First-principles data

Li3(CN2)(N3) in P-1, triclinic / DFT-r2SCAN / magnetic moment 0.00 μB/atom
LiO3 in Imm2, compare: mixture / DFT-PBE / volume in PBE 10.32 Å³ per atom / formation energy in PBE -0.629 eV per atom / largest moment on an atom in PBE 0.22 μB [lab value: volume 9.78 Å³/atom (diffraction)]
ordered W0.5Mo0.5B2 in P-6m2, hexagonal / DFT-r2SCAN / density 9.38 g/cm³ / energy above competing phases 52 meV/atom / cohesive energy 6.73 eV/atom / states at Fermi level 0.12 per eV per atom
Ac6OsI10 in P-1 / r2SCAN+rVV10 / formation energy -1.48 eV/atom
LiCu3O3 in P4/nmm, tetragonal / DFT-r2SCAN / largest atomic moment 0.52 μB / magnetisation 0.00 T / size of the spin polarisation at Fermi level 0.0 % / lead of parallel spins over the best other order -78 meV per magnetic atom
gamma-VH2 / DFT-PBEsol / density of states within about 0.2 eV of the Fermi level 0.458 states/eV per atom / mean Fermi velocity 3.563 10⁵ m/s
Cs2AgYCl6 in Fm-3m, cubic / DFT-PBEsol (remark: without LO-TO splitting) / highest zone-center phonon 295 cm-1
B2 LuAu in Pm-3m / DFT (LDA) / formation energy -0.89 eV/atom
LiMgNiIn in F-43m, cubic / DFT-r2SCAN / formation energy -0.26 eV/atom
NaTl2Fe3O6 in P1, triclinic / DFT-r2SCAN / largest atomic moment 3.54 μB / magnetisation 0.00 T / lead of parallel spins over the best other order -376 meV per magnetic atom
LuSb2O4Br in P4/mmm, tetragonal / DFT-r2SCAN / calculated least direct gap 1.89 eV
AgCl in P63mc, hexagonal / DFT-PBEsol / lowest optical phonon at the zone centre (negative if imaginary) 11.27 cm⁻¹